Within r2SCAN, SrPdCuZn intermetallic (R3m) is found to have a V/N of 21.4 Å^3/atom.
Within r2SCAN+rVV10, C₁₄H₁₉N₃O₃ (P2₁) is found to have a V/N of 9.0 Å^3/atom.
Ca3La2Mg4 (P-3m1) was studied in r2SCAN, where its V/N equals 32.8 Å^3/atom.
Within r2SCAN, Mg2HfFeRh4 (P4/mmm) is found to have a V/N of 14.8 Å^3/atom.
Cu₈Co intermetallic (I4/mmm) was studied in PBEsol, where its V/N equals 11.2 Å^3/atom.
Within PET-OMAD-S+D3(BJ) (machine-learned potential), the potassium aluminum telluride KAlTe₂ (I4/mcm) is found to have a V/N of 28.7 Å^3/atom.
IrCu₆ intermetallic (C2/m) was studied in MACE-MPA-0 (machine-learned potential), where its V/N equals 12.4 Å^3/atom.
Within r2SCAN, the cesium rubidium protactinium oxide Cs₂RbPa₂O₇ (I4/mmm) is found to have a V/N of 19.4 Å^3/atom.
LuOF (lutetium oxyfluoride) (F4̄3m) was studied in r2SCAN, where its V/N equals 12.3 Å^3/atom.
Ge1 Si4 Sn3 (Cmm2) was studied in HSE06, where its V/N equals 25.4 Å^3/atom.
Within SOGGA, TaCr6Ge6 (P6/mmm) is found to have a V/N of 13.2 Å^3/atom.
CuF2 (P42/mnm) was studied in r2SCAN+U, where its V/N equals 11.2 Å^3/atom. When CuF2 (P21/c) is measured, the volume is 11.57 Å³/atom (diffraction).
the lanthanum nickel arsenide LaNi₂As₂ (Fmmm) was studied in r2SCAN+rVV10, where its V/N equals 17.0 Å^3/atom.
SrAu5Zn (I-4m2) was studied in r2SCAN, where its V/N equals 19.6 Å^3/atom.
Cd1 Mg1 S3 Se1 Zn2 (Cm) was studied in PBEsol, where its V/N equals 22.1 Å^3/atom.
Within r2SCAN+rVV10, Ag2 Na1 S4 Sb1 (I4̄2m) is found to have a V/N of 24.8 Å^3/atom.
Within r2SCAN+U, the rubidium potassium nickel fluoride Rb₂KNiF₆ (I4/mmm) is found to have a V/N of 16.6 Å^3/atom.
the mercury phosphide HgP₂ (Pna2₁) (under uniaxial strain of +0.75% in the [001] direction) was studied in PET-OMat-S (machine-learned potential), where its V/N equals 23.9 Å^3/atom.
As1 P2 Sb3 Sc6 (C2/m) (biaxially strained by -1% in the (010) plane) was studied in SevenNet-l3i5 (machine-learned potential), where its V/N equals 22.1 Å^3/atom.
CoFeO3 (Pnma) was studied in r2SCAN+U, where its V/N equals 8.9 Å^3/atom.
Within HSE06, CaZnP (C2/m) is found to have a V/N of 21.4 Å^3/atom.
YInSe2 (R-3m) was studied in HSE06, where its V/N equals 28.7 Å^3/atom.
Within r2SCAN+rVV10, Ac2 Br1 N1 Se1 (C2/m) is found to have a V/N of 29.6 Å^3/atom.
Within r2SCAN, Ga7AlSb8 (F-43m) is found to have a V/N of 28.9 Å^3/atom.
Within r2SCAN+U, the radium nickel fluoride RaNi₂F₆ (P3̄1m) is found to have a V/N of 15.8 Å^3/atom.
Within r2SCAN+rVV10, the yttrium copper tin telluride YCuSnTe₃ (Pnma) is found to have a V/N of 28.2 Å^3/atom.
the palladium cadmium fluoride PdCdF₆ (R3̄) was studied in optB88-vdW, where its V/N equals 13.4 Å^3/atom. Measurements on PdCdF6 (R-3) find a volume of 13.40 Å³/atom (diffraction).
Within PBEsol, Al1 B3 N4 (Amm2) is found to have a V/N of 7.3 Å^3/atom.
Within GAM, BaCa₄Mg intermetallic (P4/mmm) is found to have a V/N of 41.7 Å^3/atom.
Within PBEsol, Ge1 Ni2 Si1 (P2₁/m) (biaxially strained by +2% in the (001) plane) is found to have a V/N of 12.7 Å^3/atom.
the praseodymium nickel silicide Pr₃Ni₆Si₂ (Im3̄m) was studied in r2SCAN, where its V/N equals 16.2 Å^3/atom.
Within MACE-MPA-0+D3(BJ) (machine-learned potential), C2 N4 O4 S3 (C2/c) (at 4.5 GPa) is found to have a V/N of 13.2 Å^3/atom. Experiment gives C2 N4 O4 S3 (C2/c) at ambient pressure a volume of 15.61 Å³/atom (293 K, diffraction).